Computed values

[rev-vdW-DF2] Ta3Mo5 in No. 65: average volume per atom = 16.4 Å3/atom
[PET-MAD (a learned potential that was trained on r2SCAN), at its own relaxed structure and not DFT's] B2 YRh in No. 221: average volume per atom = 19.9 Å3/atom; vs lab value: volume 19.77 Å³/atom (diffraction)
[DFT (r2SCAN)] Li2AuGe in No. 216: average volume per atom = 14.7 Å3/atom; vs lab value: volume 14.68 Å³/atom (diffraction)
[DFT-PBEsol] Zn2CuAl3 in No. 164: average volume per atom = 14.7 Å3/atom